Simulation summary

Eu2MgH6 (space group No. 164) by r2SCAN and HSE06 (remark: has imaginary modes) → ε_inf 5.51, index of refraction 2.35, birefringence 0.080, reflectance R (hν < Eg) 0.162, electronic dipole polarizability 14.6 Å³ per formula unit, frequency of the highest polar LO mode 1258 cm-1
In7Te10 (space group No. 155) by r2SCAN and r2SCAN+rVV10 → ε_inf 8.42, ε0 − ε∞ 3.65, index of refraction 2.90, birefringence 0.111, reflectance R (hν < Eg) 0.238, electronic dipole polarizability 105 Å³ per formula unit
Rb2NaCoF6 (space group No. 71) by r2SCAN+U and HSE06 → ε_inf 2.21, ε0 − ε∞ 3.96, index of refraction 1.49, birefringence 0.010, reflectance R (hν < Eg) 0.038, electronic dipole polarizability 10.2 Å³ per formula unit
Ba2Zn2As2O (space group No. 194) by r2SCAN → ε_inf 9.83, ε0 − ε∞ 9.57, index of refraction 3.14, birefringence 0.713, reflectance R (hν < Eg) 0.267, electronic dipole polarizability 29.0 Å³ per formula unit
NaTl3Cu4Te2O12 (space group No. 12) by HSE06 → ε_inf 4.54, index of refraction 2.13, birefringence 0.180, reflectance R (hν < Eg) 0.131, electronic dipole polarizability 39.9 Å³ per formula unit
PbFCl-type praseodymium oxide chloride (space group No. 129) by HSE06 → ε_inf 3.91, index of refraction 1.98, birefringence 0.055, reflectance R (hν < Eg) 0.108, electronic dipole polarizability 6.74 Å³ per formula unit
copper metagermanate (space group No. 14) by r2SCAN and HSE06 → ε_inf 4.11, ε0 − ε∞ 6.70, index of refraction 2.03, birefringence 0.103, reflectance R (hν < Eg) 0.115, electronic dipole polarizability 6.20 Å³ per formula unit [expt.: CuGeO3 (Pmma): electronic permittivity = 3 (along y)]
Mn2SiO3(OH)2·H2O (space group Pca21) by r2SCAN+U+rVV10 and HSE06 → ε_inf 2.84, ε0 − ε∞ 4.61, index of refraction 1.69, birefringence 0.023, reflectance R (hν < Eg) 0.065, electronic dipole polarizability 11.0 Å³ per formula unit [expt.: refractive index = 1.681 (nchwaningite, at 589 nm, least principal value)]
Sr2BiNiO6 (space group No. 87) by HSE06 → ε_inf 6.48, index of refraction 2.55, birefringence 0.131, reflectance R (hν < Eg) 0.190, electronic dipole polarizability 19.9 Å³ per formula unit
ZrCuSiAs-type LaMnAsO by r2SCAN and HSE06 → ε_inf 7.80, ε0 − ε∞ 11.8, index of refraction 2.79, birefringence 0.374, reflectance R (hν < Eg) 0.223, electronic dipole polarizability 12.7 Å³ per formula unit [expt.: electronic permittivity = 8 (tetragonal, ceramic, 294 K, spectroscopic ellipsometry)]
Be2(BO3)(OH)·H2O (space group No. 1) by r2SCAN and r2SCAN+rVV10 → ε_inf 2.42, ε0 − ε∞ 2.78, index of refraction 1.56, birefringence 0.118, reflectance R (hν < Eg) 0.047, electronic dipole polarizability 6.80 Å³ per formula unit [expt.: Be2(BO3)(OH)(H2O) (berborite): refractive index = 1.58 (at 589 nm)]
La2GaAlO6 (space group No. 12) by HSE06 → ε_inf 4.25, index of refraction 2.06, birefringence 0.033, reflectance R (hν < Eg) 0.120, electronic dipole polarizability 14.1 Å³ per formula unit
Ag5Co2F12 (space group No. 12) by PBEsol+U → ε_inf 3.62, ε0 − ε∞ 4.41, index of refraction 1.90, birefringence 0.367, reflectance R (hν < Eg) 0.097, electronic dipole polarizability 30.6 Å³ per formula unit
PtIn6Ga2O8 (space group Fm-3m) by HSE06 → ε_inf 5.99, index of refraction 2.45, birefringence 0.000, reflectance R (hν < Eg) 0.176, electronic dipole polarizability 37.6 Å³ per formula unit
Ba2ZnB6O12 (space group No. 2) by r2SCAN → ε_inf 2.76, ε0 − ε∞ 4.25, index of refraction 1.66, birefringence 0.115, reflectance R (hν < Eg) 0.062, electronic dipole polarizability 22.9 Å³ per formula unit
3R-AgRhO2 by r2SCAN → ε_inf 10.3, ε0 − ε∞ 1.88, index of refraction 3.21, birefringence 0.044, reflectance R (hν < Eg) 0.275, electronic dipole polarizability 9.20 Å³ per formula unit
beta-zirconium oxyphosphate by HSE06 → ε_inf 3.12, index of refraction 1.77, birefringence 0.134, reflectance R (hν < Eg) 0.077, electronic dipole polarizability 17.1 Å³ per formula unit
Ba4TiP4 (space group P-43n) by HSE06 → ε_inf 7.37, index of refraction 2.71, birefringence 0.000, reflectance R (hν < Eg) 0.213, electronic dipole polarizability 46.3 Å³ per formula unit
thallous chromate (space group No. 12) by r2SCAN → ε_inf 4.58, ε0 − ε∞ 14.5, index of refraction 2.14, birefringence 0.126, reflectance R (hν < Eg) 0.132, electronic dipole polarizability 16.2 Å³ per formula unit
Ba2CrO4 (space group No. 14) by r2SCAN+U and HSE06 → ε_inf 3.74, ε0 − ε∞ 16.5, index of refraction 1.93, birefringence 0.078, reflectance R (hν < Eg) 0.101, electronic dipole polarizability 13.6 Å³ per formula unit
BaAg2F4 (space group I41/a) by HSE06 → ε_inf 2.68, index of refraction 1.64, birefringence 0.024, reflectance R (hν < Eg) 0.058, electronic dipole polarizability 10.5 Å³ per formula unit
YAlO3 (space group Pnma) by HSE06 → ε_inf 3.71, index of refraction 1.93, birefringence 0.025, reflectance R (hν < Eg) 0.100, electronic dipole polarizability 5.77 Å³ per formula unit [expt.: electronic permittivity = 3.7 (orthorhombic distorted perovskite (Pbnm), single crystal, along c, 300 K, spectroscopic ellipsometry), refractive index = 1.95 (298 K, Ce-activated), size of the birefringence = 0.017 (single crystal, at 589 nm)]
PtF4 (space group Fdd2) by r2SCAN → ε_inf 3.62, ε0 − ε∞ 0.83, index of refraction 1.90, birefringence 0.262, reflectance R (hν < Eg) 0.097, electronic dipole polarizability 7.08 Å³ per formula unit
MoSiP3O11 (space group No. 167) by HSE06 → ε_inf 2.64, index of refraction 1.62, birefringence 0.010, reflectance R (hν < Eg) 0.057, electronic dipole polarizability 17.5 Å³ per formula unit